We ran r2SCAN meta-GGA on Ag$_2$B$_2$SSe$_3$ (#1) (P1 atomic arrangement with 50% mixed pairs) and found that its theoretical band gap is 2.10 eV.
When Eu$_3$Nb$_2$O$_9$Zn (#164) is calculated with HSE06 hybrid DFT, the theoretical band gap is 1.60 eV.
We ran HSE06 hybrid DFT on K14TlY10Sc5S30 (C2) and found that its theoretical band gap is 3.04 eV.
When monoclinic Ba$_2$BiO$_6$Ta (+3% isotropic strain within the (100) plane) is calculated with DFT-LDA, the theoretical band gap is 2.31 eV. When Ba2BiO6Ta (R-3) is measured, the band gap is 3.2 eV (film, 40 nm, optical absorption).
When Al3RuO6 (R-3c) is calculated with HSE06 hybrid DFT, the theoretical band gap is 2.37 eV.
We ran GW (G0W0 from r2SCAN) on AlGaN$_2$ (#115) (remark: doubtful: the differences between the cells may be largely numerical noise or rounding) and found that its theoretical band gap is 4.44 eV.
We ran r2SCAN meta-GGA on Zr6AsSe2 (Pnnm) and found that its theoretical band gap is 0.00 eV.
When CuZn2GaS4 (I-42m) is calculated with DD-RSH-CAM with spin-orbit coupling, the theoretical band gap is 3.35 eV.
When MgN$_2$Ti (#141) (lattice parameters set to MgTaN$_2$ values) is calculated with HSE06 hybrid DFT, the theoretical band gap is 0.85 eV.
When Na3BiCr2S6 (C2/m) is calculated with HSE06 hybrid DFT, the theoretical band gap is 1.83 eV.
When AlBr$_4$Ga$_3$S$_4$ (#8) is calculated with GW (G0W0 from r2SCAN), the theoretical band gap is 4.52 eV.
We ran HSE06 hybrid DFT on CaCl$_9$Ge$_2$Rb$_3$ (#164) and found that its theoretical band gap is 3.26 eV.
When Br$_2$Cl$_2$HgK$_2$ (#55) is calculated with r2SCAN+rVV10, the theoretical band gap is 2.56 eV.
We ran r2SCAN meta-GGA on a (001) slab of Br$_6$K$_2$Os (#12) (film thickness 11.9 Å) and found that its theoretical band gap is 0.28 eV.
We ran HSE06 hybrid DFT on CuNaSe$_2$TeZr (#63) and found that its theoretical band gap is 0.33 eV.
We ran HSE06 hybrid DFT on Sn5Te6 (C2/m) and found that its theoretical band gap is 0.00 eV.
We ran HSE06 hybrid DFT on Ba2SrHf2O7 (I4/mmm) and found that its theoretical band gap is 5.16 eV.
When MgO$_5$Sn$_2$ (#63) is calculated with HSE06 hybrid DFT, the theoretical band gap is 3.60 eV.
We ran MVS on Ag$_2$SiTe$_3$ (#8) and found that its theoretical band gap is 0.00 eV.
We ran DFT (PBEsol) on BeHg$_4$SSe$_4$ (#160) and found that its theoretical band gap is 0.00 eV.
We ran r2SCAN+D3(BJ) on CO$_2$ (#136) (under an applied pressure of 2 GPa) and found that its theoretical band gap is 7.32 eV.
When Au$_5$InTe (#123) is calculated with HSE06 hybrid DFT, the theoretical band gap is 0.00 eV.
When Al$_2$GaIr$_6$Zn$_3$ (#71) (applied [001]–[010] shear of +3.6%) is calculated with r2SCAN+SOC, the theoretical band gap is 0.00 eV.
When AgKPuSe$_2$Te (#11) is calculated with r2SCAN+rVV10, the theoretical band gap is 0.00 eV.